DFT results

Crystal, Space group, System, Theory, Remark, Result, measured
triclinic C12H8F2N2O2, "P-1, triclinic", -, HSE06, -, computed E_gap 3.00 eV, -
monoclinic Sr3Cu2In4, "C2/m, monoclinic", -, r2SCAN, -, number of electrons in occupied 3d states per Cu atom 9.8; barycentre of the filled part of the Cu 3d band referenced to the Fermi energy -2.54 eV; number of electrons in occupied 5s states per In atom 1.4; barycentre of the filled part of the In 5s band referenced to the Fermi energy -5.31 eV; number of electrons in occupied 5p states per In atom 2.7; barycentre of the filled part of the In 5p band referenced to the Fermi energy -1.66 eV, -
trigonal NaTlMgBr6, "P-31c, trigonal", -, r2SCAN+rVV10, -, energy above hull (E_hull) 13 meV/atom; atomisation energy per atom 2.79 eV per atom; density ρ 4.60 g/cm^3; formation enthalpy with spin-orbit coupling -1.203 eV per atom, -
monoclinic NiPS4, "C2/m, monoclinic", -, r2SCAN+rVV10, -, single-crystal elastic constant C46 -23.9 GPa, -
tetragonal Zr4Ir, "I4/m, tetragonal", -, r2SCAN, -, plasma frequency 4.09 eV; root-mean-square Fermi velocity 3.66 ×10⁵ m/s; product of resistivity and mean free path 11.6 ×10⁻¹⁶ Ω m²; plasma frequency along the direction where it is lowest 3.56 eV; largest intraband plasma frequency 4.99 eV; resistivity–mean free path product along the best axis 7.85 ×10⁻¹⁶ Ω m², -
orthorhombic Sc7Sn3, "Immm, orthorhombic", -, r2SCAN, -, formation enthalpy -0.57 eV per atom, -
rhombohedral InGa2AlO6, "R-3, rhombohedral", +0.75% biaxial strain in the (0001) plane, MACE-MPA-0 (machine-learned potential), -, V/N 10.9 Å3/atom, -
trigonal CaZn2P2, "P-3m1, trigonal", -, OFR2, -, a-axis length 3.991 Å; unit-cell edge length c 6.741 Å, "a = 4.038, c = 6.836 Å (diffraction)"
monoclinic SrAgPb2Cl8, "P2/m, monoclinic", -, r2SCAN+rVV10, -, V/N 29.6 Å3/atom, -
monoclinic Pb2Sn2SeSTe2, "Pm, monoclinic", -, GW (G0W0 from r2SCAN), "doubtful: the cells may differ in a second way, such as a distortion that only some of them made, so their differences needn't come from the stated change", computed E_gap 0.52 eV, -
monoclinic Ba6HgTe3I2, "C2/m, monoclinic", -, r2SCAN+rVV10, -, Fermi-level DOS projected onto Ba 5d orbitals (per eV per Ba atom) 0.63; Fermi-level DOS projected onto Hg 5d orbitals (per eV per Hg atom) 0.015; Fermi-level DOS projected onto Te 5s orbitals (per eV per Te atom) 0.003; Fermi-level DOS projected onto Te 5p orbitals (per eV per Te atom) 0.025; Fermi-level DOS projected onto I 5p orbitals (per eV per I atom) 0.020, -
Nb3B2, P4/mbm, electrons, r2SCAN+SOC, "The undoped crystal's own electrons and holes change the coefficient by 10 μV/K or more up to 10²¹ per cm³ at 300 K, up to 10²¹ at 600 K and up to 10²¹ at 900 K, and the second set's often at heavier doping and lower temperature too. Those values, of which some even have their sign reversed, hang on the overlap, and on giving electrons and holes the same relaxation time. r2SCAN can close a real gap", Seebeck coefficient S at T = 600 K and doping concentration 1e+18 cm⁻³ 8 uV/K; Seebeck coefficient S at T = 600 K and doping concentration 1e+19 cm⁻³ 8 uV/K; Seebeck coefficient S at T = 600 K and doping concentration 1e+20 cm⁻³ 8 uV/K; Seebeck coefficient S at T = 600 K and doping concentration 1e+21 cm⁻³ 8 uV/K, -